Calculated properties

Crystal & Symmetry & Case & Method & Remark & Result & experiment \\
\hline
orthorhombic Rh-Pt-Sn compound RhPtSn2 & Pmc21 & - & r2SCAN meta-GGA & - & CIELAB lightness L* 78; CIELAB red-green coordinate a* 1; b* value 3; chroma in the CIE L*a*b* colour space 3 & - \\
trigonal ordered AgIn0.5Al0.5O2 & P-3m1 & H interstitial & r2SCAN with HSE06 band edges & - & E(+/0) - E_VBM 1.99 eV; E_CBM - E(+/0) 0.06 eV & - \\
NiF4 & C2/m & - & r2SCAN+U+rVV10 & - & heat of formation -1.4 eV per atom & - \\
orthorhombic barium tellurite & Pnma & - & r2SCAN meta-GGA & - & calculated smallest direct gap 3.58 eV; calculated fundamental gap including spin–orbit effects 3.55 eV & BaTeO3 (P21/m): smallest direct gap = 3.8 eV (powder, diffuse reflectance), optical gap = 3.8 eV (from a Tauc plot for direct transitions, at an unstated temperature, by diffuse reflectance, on a powder) \\
monoclinic Tl4SrPbTi2S8 & P2 & - & r2SCAN+rVV10 & - & shear modulus 10 GPa; elastic modulus 26 GPa & - \\
Ba3ZnTa2O9 & P-3m1 & - & r2SCANh & - & ε_inf 4.27; frequency of the lowest Γ-point optical mode 96 cm-1; max. Gamma-point phonon frequency (incl. LO/TO splitting) 827 cm-1 & - \\
Mg3Ni5O8 & R-3m & at 600 K & r2SCAN+U & - & lattice thermal conductivity 9.9 W/(m K); lattice thermal conductivity κ_l in the absence of isotopic disorder 10 W/(m K); κ_ph with boundary scattering for 100 nm grains 6.7 W/(m K); lattice thermal diffusivity α_L 2.3 mm²/s; isochoric heat capacity per unit volume 4.20 MJ/(m³ K); heat-capacity-weighted anharmonic linewidth-to-frequency ratio in percent 3.0 & - \\
cubic Ca-Cu-Ga compound Ca2CuGa & Fm-3m & - & DFT (PBEsol) & - & softest optical mode frequency at q = 0 (negative if unstable) 66.82 cm-1; λ_e-ph 0.557; mean free path of electrons at 300 K 4.721 nm & - \\
monoclinic In-Ga-Bi compound In2GaBi3 & Cm & - & PET-OMAD-S (machine-learned potential) & - & heat of formation 0.0 eV per atom & - \\
tetragonal calcium selenate & I41/a & Li interstitial, in equilibrium with the host's decomposition products & r2SCAN with HSE06 band edges & further charges may be stable & midgap formation energy 0.92 eV & - \\
La2CuSbS5 & Ima2 & electrons & r2SCAN+SOC & - & peak thermoelectric power factor per relaxation time at 300 K 13 ×10¹⁰ W/(m K² s); peak thermoelectric power factor per relaxation time at 600 K 18 ×10¹⁰ W/(m K² s); peak thermoelectric power factor per relaxation time at 900 K 19 ×10¹⁰ W/(m K² s) & - \\
orthorhombic bismuth metasilicate & Cmc21 & - & r2SCAN meta-GGA & - & heat of formation -2.0 eV per atom & - \\
trigonal InSiSe3 & P-31m & As-for-Se substitution & r2SCAN+rVV10 with HSE06 band edges & - & number of unpaired electrons in the +3 charge state 0.00; number of unpaired electrons in the +1 charge state 0.00; number of unpaired electrons in the 0 charge state 1; number of unpaired electrons in the -1 charge state 0.00 & - \\
monoclinic PdPuI6 (palladium plutonium iodide) & C2/m & - & r2SCAN+rVV10 & - & E above hull 64 meV atom⁻¹; cohesive energy E_c 2.86 eV per atom; mass density 5.93 g/cm³; DFT+SOC formation energy -0.746 eV per atom & - \\
a-Si68H14O10N8 (2.371 g/cm3) & - & - & r2SCAN+rVV10 & a learned potential made the glass & Young's modulus E 101.501 GPa; average bond length 2.156 Å; E_form -0.349 eV per atom; hydrostatic pressure P 2.715 GPa & - \\
rhombohedral CaMg3C4N8 & R-3m & - & HSE06+BSE & - & binding energy of the lowest Q = 0 exciton 1.098 eV; n_BSE(589 nm) 1.913 & - \\
monoclinic Ba-In-Bi compound Ba4InBi & C2/c & - & r2SCAN meta-GGA & - & DOS(E_F) 0.39 per eV per atom & - \\
tetragonal Y2Pt3GeSi4 & P-4m2 & - & r2SCAN meta-GGA & - & volume per atom 17 Å³ per atom & - \\
triclinic AgCu3F7 (silver copper fluoride) & P-1 & - & r2SCAN meta-GGA & - & C11 95.1 GPa; C12 44.1 GPa; C13 37.9 GPa; C22 102 GPa; C23 45.0 GPa; C33 86.0 GPa & - \\
WMoNi4 & Pmmm & - & r2SCAN meta-GGA & - & density of states at the Fermi level with spin-orbit coupling 0.63 per eV per atom & - \\
triclinic ordered Ag2Sn0.25Ge0.75 & P1 & - & DFT (PBEsol) & - & heat of formation 0.1 eV per atom & - \\
tetragonal strontium gallium tantalate & P4/mbm & - & HSE06 hybrid DFT & - & calculated band-gap energy 3.2 eV & - \\
orthorhombic Swarts reagent & Pnma & - & r2SCAN+rVV10 & - & calculated minimum direct band gap with spin-orbit coupling 5.40 eV & - \\
monoclinic PbFeBr5 (lead iron bromide) & C2/c & - & r2SCAN+U+rVV10 & - & E above hull 104 meV atom⁻¹; mass density 4.26 g/cm³; DFT+SOC formation energy -0.683 eV per atom & - \\
tetragonal Co-Ni-Ir compound CoNiIr4 & P4/mmm & - & MACE-MPA-0 (machine-learned potential) & - & heat of formation 0.0 eV per atom & - \\
orthorhombic Ba-Au-Bi compound BaAuBi3 & Pmn21 & - & r2SCAN+rVV10 & - & electric field gradient V_zz at Ba 6.26 ×10²¹ V/m²; asymmetry parameter of the electric field gradient at Ba 0.36; absolute value of eQV_zz/h at the barium nucleus 35.7 MHz; max. NQR freq. (Ba) 18.2 MHz & - \\
Si(001)/WSi2(110) heterointerface with Ga atoms occupying Si sites & - & sheet concentration of 1.12×10¹⁴ atoms/cm² & HSE06 hybrid DFT & an idealized interface; the same calculation in r2SCAN failed its lab check & energy change on moving the impurity from the main interface site to a substitutional site in the silicon interior 1.36 eV; energy difference ΔE (substitutional site in the 3rd Si atomic plane minus main interfacial site) 0.69 eV; site energy w.r.t. the main interface site (substituting for Si, 1st WSi2 atomic layer) 0.00 eV; energy at the Si site in bulk WSi2 relative to the main interface site 0.95 eV & - \\
cubic Mg-Pd-Pt-In compound MgPdPtIn & F-43m & - & r2SCAN meta-GGA & - & C11 145 GPa; C12 133 GPa; C44 72.2 GPa & - \\
rhombohedral K2NiP2O6 & R-3m & - & r2SCAN+U shifted to the HSE06 gap & - & energy at which direct absorption first reaches 1 per micrometre 5.03 eV; calculated absorption onset relative to the band gap 0.04 eV; energy at which direct absorption first reaches 10 per micrometre 5.04 eV; coefficient of direct absorption for 589 nm light 0.00 per μm; ideal PCE at 0.5 μm absorber thickness (direct transitions only) 0.0 % & - \\
hafnon (hafnium(IV) silicate) & - & Al-N pair (Al_Si–N_O) & HSE06 hybrid DFT & the host may rearrange around Al_Si–N_O(+2) & net spin moment at charge +2 2 μ_B & - \\
amorphous Al66Si23Ta11 oxide & - & - & r2SCAN meta-GGA & a learned potential made the glass & E_form -3.040 eV per atom & - \\
tetragonal Zn-In-Ga compound Zn2InGa2 & I4/mmm & - & r2SCAN meta-GGA & - & zinc 3d density of states at the Fermi energy per eV per zinc atom 0.010; indium 5s density of states at the Fermi energy per eV per indium atom 0.15; indium 5p density of states at the Fermi energy per eV per indium atom 0.25; gallium 4s density of states at the Fermi energy per eV per gallium atom 0.10; gallium 4p density of states at the Fermi energy per eV per gallium atom 0.28 & - \\